Simulation summary

Compound & Symmetry & System & Theory & Result & experiment \\
\hline
Er3 Sc1 & Pm-3m, cubic & - & GGA-PBEsol & mean linear thermal expansion coefficient at 300 K (full QHA, PBEsol) 11.5 10⁻⁶/K; fraction of the positive thermal expansion canceled by negative-Grüneisen modes at 300 K (PBEsol) 0.0 % & - \\
RuCuNb2 & P4/mmm & - & GGA-PBE & N(E) within ~0.2 eV of EF 0.792 states/eV per atom; Fermi velocity averaged over the Fermi surface 3.342 10⁵ m/s & - \\
delafossite AgInO2 & R-3m & +1% biaxial strain in the (0001) plane & PET-MAD-S 1.6+D3(BJ) (machine-learned potential) & average volume per atom 15 Å³ per atom & unstrained AgInO2 (R-3m): volume = 14.63 Å³/atom (diffraction) \\
Mg2 O3 Zn1 & I4/mmm, tetragonal & (001)-plane biaxial strain: +2.25% & PBE+D3(BJ) & CBM effective mass 0.29 m0 & - \\
RbNaTl2Te4 & I422 & - & r2SCAN+rVV10 & net magnetic moment μ 0.0 Bohr magnetons per atom & - \\
B1 Ga1 P2 & R3m, rhombohedral & (0001)-plane biaxial strain: +1% & PET-MAD-S 1.6+D3(BJ) (machine-learned potential) & average volume per atom 16 Å³ per atom & - \\
cadmium hexafluorozirconate & Fm-3m, cubic & - & PBE0 & theoretical minimum direct band gap 9.31 eV; calculated density 3.46 g cm⁻³; energy relative to the most stable decomposition products -37 meV per atom & - \\
silver copper sulfide & Cmcm, orthorhombic & - & r²SCAN & calculated density 6.14 g cm⁻³; energy relative to the most stable decomposition products 17 meV per atom; cohesion energy 3.42 eV atom⁻¹ & density = 6.26 g/cm³ (stromeyerite, from X-ray cell) \\